TPSS predicts that CaHN in I4mm has a volume of 12 Å³ per atom.

Experiment gives Sb2S3 (Pnma) a volume of 24.33 Å³/atom (225 K, diffraction). rev-vdW-DF2 gives stibnite Sb2S3 a volume of 24 Å³ per atom.

r²SCAN gives Sr3AlSbO7 in I4mm a volume of 13 Å³ per atom.

In the lab, MoCo3 (P63/mmc) shows a volume of 11.69 Å³/atom (diffraction). EAM (force field) predicts that D019 MoCo3 has a volume of 12 Å³ per atom.

r²SCAN predicts that YNi4P2 in P4_2/mnm has a volume of 13 Å³ per atom.

BEEF-vdW predicts that ZnH2CdO2Cl2 in P3m1 has a volume of 15 Å³ per atom.

SevenNet-l3i5 (machine-learned potential) gives V3AlN2 in P63/mmc a volume of 11 Å³ per atom.

HSE06 gives Ti3MnFe2 in P4/mmm (external pressure of 8 GPa) a volume of 12 Å³ per atom.

r²SCAN predicts that Ta14NbAl in Cmmm has a volume of 18 Å³ per atom.

Experimentally, TlZn(SO4)Cl (P21/c) has a volume of 17.54 Å³/atom (diffraction). r²SCAN predicts that TlZn(SO4)Cl in P2_1/c has a volume of 18 Å³ per atom.

r²SCAN gives Mg2SnSiN4 in I-4 a volume of 12 Å³ per atom.

r²SCAN gives CaNiCuAs2 in I-4m2 a volume of 17 Å³ per atom.

SCAN+rVV10 predicts that AlVO4 in F-43m (at 1.5 GPa) has a volume of 21 Å³ per atom.

PBEsol gives ZrTiIr4Cu2 in P4/mmm a volume of 14 Å³ per atom.

r2SCAN+rVV10 gives PtBi2Se in R-3m a volume of 25 Å³ per atom.

Experiment gives C18H4F4N4S4 (P-1) at ambient pressure a volume of 12.15 Å³/atom (93 K, diffraction). r2SCAN+D3(BJ) gives C18H4F4N4S4 in P-1 (external pressure of 2 GPa) a volume of 11 Å³ per atom.

r2SCAN+rVV10 predicts that CdSnSe3 in C222_1 has a volume of 30 Å³ per atom.

mBEEF predicts that TaPt in P4/nmm has a volume of 16 Å³ per atom.

Measurements on unstrained InN (P63mc) find a volume of 15.39 Å³/atom (diffraction). PET-MAD-S 1.6 (machine-learned potential) gives InN (-0.8% axial strain in the [11-20] direction) a volume of 16 Å³ per atom.

r2SCAN+rVV10 gives AuMo6Se6 in C2/m a volume of 22 Å³ per atom.

r²SCAN predicts that Nb5RuSi2 in P-4m2 has a volume of 16 Å³ per atom.

HSE06+D3 predicts that KCdGaAs2 in Pnma has a volume of 24 Å³ per atom.

r²SCAN gives La2CuGe6 in Amm2 a volume of 21 Å³ per atom.

GFN1-xTB (tight binding) gives Ga3AlN4 in I-42m a volume of 13 Å³ per atom.